Within PBEsol, Ta2CrIr (P4/mmm, No. 123) (pressure: 16 GPa) is found to have a density of states within about 0.2 eV of the Fermi level of 0.608 states/eV per atom and a mean Fermi velocity of 4.148 10⁵ m/s.
Within WC, MgMnGe (P4/nmm, No. 129) is found to have a density of states within about 0.2 eV of the Fermi level of 0.540 states/eV per atom, a spin polarisation near the Fermi level of -24.98 % and a largest spin moment on one atom of 2.155 μB. Experiment gives MgMnGe (P4/nmm) an ordered moment of 3.3 μB (powder, for Mn, 2 K, neutron diffraction).
Within PBEsol+SOC, TaAu3 (Pmmn, No. 59) is found to have a density of states within about 0.2 eV of the Fermi level of 0.331 states/eV per atom.
ScAgO (P4/nmm, No. 129) was studied in AM05, where its density of states within about 0.2 eV of the Fermi level equals 0.236 states/eV per atom.
Within HSE06, WTaSi2 (P-6m2, No. 187) (in the unit cell of WMoSi2) is found to have a density of states within about 0.2 eV of the Fermi level of 0.426 states/eV per atom and a mean Fermi velocity of 5.646 10⁵ m/s.
NiSi2P3 (Imm2, No. 44) was studied in LAK, where its density of states within about 0.2 eV of the Fermi level equals 0.210 states/eV per atom.
Al4Ga (I4/m, No. 87) (in the unit cell of Al4Si) was studied in TPSS, where its density of states within about 0.2 eV of the Fermi level equals 0.369 states/eV per atom.
Within TM, TiNbMoCu (F-43m, No. 216) ((001) biaxial strain, ε∥ = +1%, ε⊥ = 0) is found to have a density of states within about 0.2 eV of the Fermi level of 1.009 states/eV per atom and a mean Fermi velocity of 3.278 10⁵ m/s.
Mg2V2Zr (I4/mmm, No. 139) was studied in r2SCAN (remark: not the ground state; doubtful), where its density of states within about 0.2 eV of the Fermi level equals 0.951 states/eV per atom.
Ti2S3Te (P3m1) (at 6 GPa) was studied in r²SCAN+rVV10, where its density of states within about 0.2 eV of the Fermi level equals 0.312 states/eV per atom.
Within HSE06, ZrVCu2Ga4 (P4mm, No. 99) is found to have a density of states within about 0.2 eV of the Fermi level of 0.385 states/eV per atom.
Within HISS+SOC, WPt2 (I4/mmm, No. 139) (in the unit cell of TaPt2) is found to have a density of states within about 0.2 eV of the Fermi level of 0.280 states/eV per atom and a mean Fermi velocity of 3.193 10⁵ m/s.
Pt2PdGa (Fmmm, No. 69) was studied in LDA, where its density of states within about 0.2 eV of the Fermi level equals 0.596 states/eV per atom.
ZrTiSn (I4/mmm, No. 139) was studied in GAM, where its density of states within about 0.2 eV of the Fermi level equals 0.974 states/eV per atom.
AuNi3Sn3 (Cm) was studied in PBEsol, where its density of states within about 0.2 eV of the Fermi level equals 0.460 states/eV per atom, its shear modulus (Hill average) equals 40.56 GPa, its Young's modulus (Hill average) equals 109.4 GPa, its Poisson's ratio (Hill average) equals 0.349, its longitudinal speed of sound in a polycrystal equals 4.136 km/s and its transverse speed of sound in a polycrystal equals 1.992 km/s.
ScTiMo4 (F-43m, No. 216) was studied in r2SCAN, where its density of states within about 0.2 eV of the Fermi level equals 0.750 states/eV per atom, its Drude plasma energy (mean over directions) equals 5.019 eV and its resistivity times mean free path, ρλ (mean over directions) equals 10.12 10⁻¹⁶ Ω m².